First-principles data

Task: estimate the r2SCAN+U ΔSCF, scaled to measurement result for monoclinic Sr$_2$LaAlO$_5$ (P2$_1$/c).
Answer: estimated energy of the first Ce³⁺ 4f–5d absorption band 2.95 eV

Task: estimate the PBEsol ΔSCF, scaled to measurement result for orthorhombic Ba$_2$SiO$_4$.
Answer: estimated energy of the first Ce³⁺ 4f–5d absorption band 3.87 eV

Q: What does r2SCAN+U ΔSCF, scaled to measurement give for rhombohedral ordered K$_{1.2}$Li$_{0.8}$BaMgH$_6$ (R-3m)?
A: The estimated energy of the first Ce³⁺ 4f–5d absorption band is 1.98 eV.

Q: What does PBEsol ΔSCF, scaled to measurement give for trigonal Ca$_2$YB$_2$N$_4$Cl (P-3m1)?
A: The estimated energy of the first Ce³⁺ 4f–5d absorption band is 2.70 eV.

Task: estimate the r2SCAN+U ΔSCF, scaled to measurement result for Sr2SiO4 (Pnma).
Answer: estimated energy of the first Ce³⁺ 4f–5d absorption band 2.57 eV

Task: estimate the r2SCAN+U ΔSCF, scaled to measurement result for orthorhombic Gd(CN$_2$)F (Pnma) (remark: in a strongly distorted host).
Answer: estimated energy of the first Ce³⁺ 4f–5d absorption band 3.45 eV

Task: estimate the r2SCAN+U ΔSCF, scaled to measurement result for SrLuMgGa2S6F (P312).
Answer: estimated energy of the first Ce³⁺ 4f–5d absorption band 2.57 eV

Q: What does r2SCAN+U ΔSCF, scaled to measurement give for Gd2O3 (Ia-3)?
A: The estimated energy of the first Ce³⁺ 4f–5d absorption band is 2.41 eV.